DFT results

hexagonal close-packed Ti, +1.6% biaxial strain parallel to (0001) by r²SCAN => average DOS within approximately ±0.2 eV of the Fermi level 0.913 states/eV per atom, ⟨vF⟩ 3.171 10⁵ m/s, polarization-averaged intraband plasma energy 3.952 eV, Drude plasma frequency for light polarized in the basal plane 3.966 eV, c-axis Drude plasma frequency 3.926 eV, bulk resistivity × MFP, directional mean 11.85 10⁻¹⁶ Ω m² [measured: unstrained Ti (P63/mmc): plasma energy = 2.52 eV (Drude fit by eye to infrared optical constants)]
IrRhAl₂ intermetallic (space group No. 123) by r²SCAN => lowest zone-center optical phonon frequency (negative if imaginary) 139.6 1/cm, phonon-limited basal-plane resistivity at 300 K 5.615 μΩ-cm, phonon-limited electrical resistivity ρc at 300 K 5.174 μΩ-cm, λ 0.231, mean free path of electrons at 300 K 56.18 nm
zinc aluminum technetium sulfide ZnAl₄TcS₈ (space group No. 166) by r2SCAN+rVV10 => ρ 3.52 g/cm³, ΔE vs. competing phases 59 meV per atom, cohesive energy per atom 4.50 eV per atom, DOS at EF 0.20 per eV per atom
Sr(PF6)Cl (space group P4/nmm), gap: G0W0 by the Bethe-Salpeter equation (on r2SCAN's bands) => BSE-calculated electron–hole binding energy of the lowest-lying spin-singlet exciton 1.044 eV, first bright exciton energy above S1 0.000 meV, splitting between the lowest singlet and the first non-dark singlet 0.000 meV, total oscillator strength of the first bright excitonic transition 3.56 per nm³, polarization-maximized oscillator strength of the lowest bright excitonic transition 5.3 per nm³, exciton singlet–triplet splitting 246.8 meV
K3NaV2O7 (space group C2/m) by r2SCAN, of the electrons alone, at long wavelengths => birefringence 0.038, refractive index n 1.691
U₂O₂Se (space group No. 164) by HSE06 => calculated minimum direct energy gap 0.25 eV, ρ 10.32 g/cm³
GeC (space group No. 166), uniaxial strain ε = +1.2% along [0001] by PBEsol => me* 0.29 mₑ
TiTaO4 (space group Cmmm) by PBE => bulk modulus B0 205 GPa
monoclinic K₂AgF₄ by r2SCAN+rVV10 => heat of formation -2.32 eV per atom
Y₂PS (space group No. 123) by PET-OMAD-S (machine-learned potential) => isotropic aggregate VS 3.342 km s⁻¹, Debye temperature ΘD from the average sound velocity 400.0 K
Pa₂Os₃Al₉ intermetallic (space group No. 63) by PBEsol, at 300 K with vibrations => PBEsol volume at 300 K including vibrational effects 16.62 Å³ per atom
hexagonal La₂O₂S by PET-OMAD-S (machine-learned potential) => GH 41.68 GPa, Hill-averaged Young's modulus 108.9 GPa, elastic stiffness coefficient c11 162.4 GPa, elastic stiffness coefficient c12 69.89 GPa, elastic stiffness coefficient c13 58.13 GPa, elastic stiffness coefficient c33 149.8 GPa